| formula | electron mass [m_e], lab-measured |
|---|---|
| Ag2S (P21/c) | 0.45 |
| InP (F-43m) | 0.079 |